DFT results

Formula	Space group	System	measured	Method	Result
C4H5ErN2O7S	No. 14	-	-	r2SCAN+rVV10	nearest neighbours (O–S) 1.46 Å; nearest neighbours (Er–O) 2.25 Å
C13H16FN5O2S2	No. 2	-	-	r2SCAN	r2SCAN gap without the coupling 3.33 eV
CaIrSn2	Cmcm	(170) surface	-	r2SCAN	surface energy 0.87 J/m²
LiNbO3	No. 33	-	LiNbO3 (R3c): band gap 3.88 eV (UV absorption edge)	HSE06	calculated band gap 4.59 eV